{"compound": "ordered Hf₀.₅Zr₀.₅O₂", "space_group": "Pc, #7", "system": "Al_{Zr}–Mg_{Hf} center, ordered mixed crystal", "method": "PBE0", "remark": "the host may rearrange around Al_Zr–Mg_Hf(-1); Al_Zr–Mg_Hf can rearrange into a lower defect", "trap level Et − Ev (−/3−) [eV]": 1.92}
{"compound": "AgHIF", "space_group": "Cmc2₁, #36", "method": "r2SCAN+rVV10", "incompressibility [GPa]": 14}
{"compound": "sodium cobalt oxide", "space_group": "Pna2₁, #33", "method": "r2SCAN+U", "maximum local magnetic moment [Bohr magnetons]": 2.74, "Js [T]": 0.00, "energy gain of the FM state over the most stable alternative spin configuration [meV per magnetic atom]": -180}
{"compound": "Ba₂Ti₃Ru₄O₁₈", "space_group": "P2₁/c, #14", "method": "r²SCAN", "number of electrons in occupied 5p states per Ba atom": 5.9, "barium 5p band centre (filled states only, valence band top at zero) [eV]": -10.96, "number of electrons in occupied 3d states per Ti atom": 1.9, "titanium 3d band centre (filled states only, valence band top at zero) [eV]": -3.92, "number of electrons in occupied 4d states per Ru atom": 5.6, "ruthenium 4d band centre (filled states only, valence band top at zero) [eV]": -4.33}
{"compound": "kesterite Ag₂ZnSiSe₄", "method": "r²SCAN", "average self-force constant of Ag [N/m]": 45, "average self-force constant of Zn [N/m]": 93, "average self-force constant of Si [N/m]": 228, "average self-force constant of Se [N/m]": 136}
{"compound": "magnesium tantalate", "space_group": "Pm3̄, #200", "method": "HSE06", "calculated Eg^dir [eV]": 4.64, "calculated Eg (with SOC) [eV]": 4.52, "experiment": "MgTa2O6 (P42/mnm): optical gap 4.28 eV (at an unstated temperature, from the absorption edge in transmission, on a single crystal), band gap 4.28 eV (absorption edge in optical transmission)"}
{"compound": "Zr₅Sn₃Si", "space_group": "P6₃/mcm, #193", "method": "r²SCAN", "imaginary part of the interband dielectric function at 0.5 eV": 44, "imaginary part of the interband dielectric function at 0.75 eV": 27, "imaginary part of the interband dielectric function at 1 eV": 24, "imaginary part of the interband dielectric function at 1.25 eV": 18, "imaginary part of the interband dielectric function at 1.5 eV": 22, "imaginary part of the interband dielectric function at 2 eV": 23}
{"compound": "Sr₃Ca₂Si₂N₆", "space_group": "C2/c, #15", "system": "electron carriers", "method": "HSE06 with spin–orbit coupling", "maximum power factor per unit relaxation time (PF/τ) at room temperature [×10¹⁰ W/(m K² s)]": 2.7, "maximum power factor per unit relaxation time (PF/τ) at 600 K [×10¹⁰ W/(m K² s)]": 7.1, "maximum power factor per unit relaxation time (PF/τ) at 900 K [×10¹⁰ W/(m K² s)]": 12}
{"compound": "K₂Cu₂MnTe₄", "space_group": "C2/m, #12", "method": "r2SCAN with spin–orbit coupling", "orbital moment μL of Cu for spins parallel to [0.86 0 1] [Bohr magnetons]": 0.002, "orbital moment μL of Mn for spins parallel to [0.86 0 1] [Bohr magnetons]": 0.049, "Cu orbital moment for magnetization along the b axis [Bohr magnetons]": -0.011}
{"compound": "alpha-Na2S2", "space_group": "P-62m", "system": "electrons", "method": "r2SCAN with spin–orbit coupling", "remark": "The undoped crystal's own electrons and holes change the coefficient by 10 μV/K or more up to 10¹⁸ per cm³ at 900 K, and the second set's often at heavier doping and lower temperature too. Those values hang on the gap, and on giving electrons and holes the same relaxation time. r2SCAN usually makes a gap too narrow. HSE06 gives these bands a gap of 1.89 eV", "(PF/τ)_max (300 K, abs(S) ≥ 100 μV/K) [×10¹⁰ W/(m K² s)]": 22}
{"compound": "Al₄N₃Sb", "space_group": "Pmm2, #25", "method": "HSE06", "softest optical mode frequency at q = 0 (negative if unstable) [cm-1]": 111.3}
{"compound": "calcium scandate", "space_group": "Cmcm, #63", "system": "hole carriers", "method": "r2SCAN with spin–orbit coupling", "thermoelectric power (TEP) at 900 K with doping of 1e+18 per cubic centimetre [μV/K]": 782, "thermoelectric power (TEP) at 900 K with doping of 1e+19 per cubic centimetre [μV/K]": 584, "thermoelectric power (TEP) at 900 K with doping of 1e+20 per cubic centimetre [μV/K]": 386, "thermoelectric power (TEP) at 900 K with doping of 1e+21 per cubic centimetre [μV/K]": 198}
{"compound": "Ag6P2O6SeS", "space_group": "R3", "method": "PBEsol", "remark": "doubtful", "average electronic part of the relative permittivity": 6.964, "n_avg (long-wavelength limit, mean over directions)": 2.639}
{"compound": "LiScTiB₆", "space_group": "P6mm, #183", "method": "r2SCAN with the coupling to phonons", "r2SCAN Sommerfeld coefficient [mJ/(mol K²)]": 8.65}
{"compound": "GdY3O6", "space_group": "C2", "system": "at 300 K", "method": "r²SCAN", "wavenumber below which vibrational modes carry 50% of the heat current [cm-1]": 55, "wavenumber below which vibrational modes carry 90% of the heat current [cm-1]": 98}
{"compound": "Mg₃₀CoCrO₃₂", "space_group": "P4/mmm, #123", "method": "r2SCAN+U", "conduction-band effective mass along c [m0]": 17}
{"compound": "monoclinic copper germanium sulfide", "space_group": "Cc, #9", "system": "Ge_{Cu} defect, 4a (0.0, 0.25, 0.5)", "method": "HSE06", "remark": "further charges may be stable", "trap level Et − Ev (+/0) [eV]": 1.18, "trap depth Ec − Et (+/0) [eV]": 0.02}
{"compound": "PrAuIn", "space_group": "P6̄2m, #189", "system": "(101̄0) surface, Pr-terminated, with Au beneath", "method": "r²SCAN", "E_surf [J m-2]": 1.17}
{"compound": "Cu₃MgV₄O₁₄", "space_group": "P1, #1", "method": "Boltzmann equation in r2SCAN+U", "remark": "without scattering by spins", "ratio of maximum to minimum directional lattice thermal conductivity at room temperature from the Boltzmann transport equation with r2SCAN+U": 1.89, "lattice thermal conductivity along the least conductive direction at room temperature (BTE, r2SCAN+U) [W m⁻¹ K⁻¹]": 0.98, "κl,avg (300 K, phonon BTE, r2SCAN+U) [W m⁻¹ K⁻¹]": 1.52, "orientationally averaged lattice contribution to the thermal conductivity for a crystallite size of 20 nm at room temperature (DFT+U, r2SCAN functional) [W m⁻¹ K⁻¹]": 1.25}
{"compound": "selenium dioxide", "space_group": "Pmc2₁, #26", "method": "PBE0", "calculated smallest direct gap [eV]": 6.226, "median of the energy distribution of optical transitions [eV]": 9.462}
{"compound": "Y₃Ga₄Si₂", "space_group": "C2/m, #12", "method": "r²SCAN", "volume [A^3/atom]": 20.0}
{"compound": "tetragonal CdSiAs₂(110)/tetragonal InGaP₂(100) [zincblende (110)] stack", "method": "HSE06", "remark": "not checked against measurements", "valence-band offset (CdSiAs₂ minus InGaP₂) [eV]": 0.19, "conduction-band offset (CdSiAs₂ minus InGaP₂) [eV]": -0.14}
{"compound": "YbB2O4", "space_group": "Pbcn", "method": "HSE06", "calculated Eg^dir [eV]": 2.12, "calculated Eg (with SOC) [eV]": 1.50, "calculated Eg^dir (with SOC) [eV]": 1.50}
{"compound": "Er₅Au₂Bi", "space_group": "I4/mcm, #140", "method": "r2SCAN+rVV10", "density [g/cm^3]": 11.70, "decomposition energy ΔEd (compound minus competing phases) [meV atom⁻¹]": 6, "density of states at the Fermi level [per eV per atom]": 0.78}
{"compound": "YPdPtSi₂", "space_group": "P4/nmm, #129", "method": "r²SCAN", "electric field gradient Vzz at Y [×10²¹ V/m²]": 2.88, "asymmetry parameter of the electric field gradient at Y": 0.00}
{"compound": "VMo5", "space_group": "Cmmm", "method": "r²SCAN", "magnetic moment [μB per atom]": 0.00}
{"compound": "boron nitride", "space_group": "P6₃/mmc, #194", "system": "Ag interstitial migration, hexagonal, charge state +1", "method": "r²SCAN", "migration barrier in the (0 0 1) plane [eV]": 0.02}
{"compound": "PZT 75/25", "space_group": "Cm, #8", "system": "hole carriers", "method": "r2SCAN with spin–orbit coupling", "thermoelectric power (TEP) at 600 K with doping of 1e+18 per cubic centimetre [μV/K]": 672, "thermoelectric power (TEP) at 600 K with doping of 1e+19 per cubic centimetre [μV/K]": 474, "thermoelectric power (TEP) at 600 K with doping of 1e+20 per cubic centimetre [μV/K]": 281, "thermoelectric power (TEP) at 600 K with doping of 1e+21 per cubic centimetre [μV/K]": 117}
{"compound": "tetragonal CdSnAs₂(110)/tetragonal AlInAs₂(112) [zincblende (110)] stack, fit 2", "method": "r2SCAN+rVV10", "remark": "not checked against measurements", "valence-band offset (CdSnAs₂ minus AlInAs₂) [eV]": 0.19, "conduction-band offset (CdSnAs₂ minus AlInAs₂) [eV]": -0.94}
{"compound": "Sr₇Sn(BO₃)₆", "space_group": "R3̄, #148", "method": "r²SCAN", "root-mean-square displacement of Sr along one axis at 0 K [Å]": 0.042, "root-mean-square displacement of Sn along one axis at 0 K [Å]": 0.031, "root-mean-square displacement of B along one axis at 0 K [Å]": 0.054, "root-mean-square displacement of O along one axis at 0 K [Å]": 0.061}
{"compound": "Pd₂₀Sb₇", "space_group": "R3̄, #148", "method": "r²SCAN", "plasma frequency ωp [eV]": 2.93, "rms electron group velocity at EF [×10⁵ m/s]": 3.97, "ρ0 × λ [×10⁻¹⁶ Ω m²]": 24.3, "minimum plasma frequency [eV]": 2.51, "largest intraband plasma frequency [eV]": 3.12, "product of resistivity and electron mean free path along the most favourable axis [×10⁻¹⁶ Ω m²]": 22.0}
{"compound": "β-Sn", "space_group": "I41/amd", "method": "r²SCAN", "dω/dP of the highest-frequency phonon [cm-1/GPa]": 5.4, "Gruneisen parameter of the highest phonon mode": 2.30, "smallest Gruneisen parameter of phonon modes at 50 cm-1 and above": 0.2, "bulk modulus [GPa]": 54, "experiment": "bulk modulus 58.2 GPa (cast)"}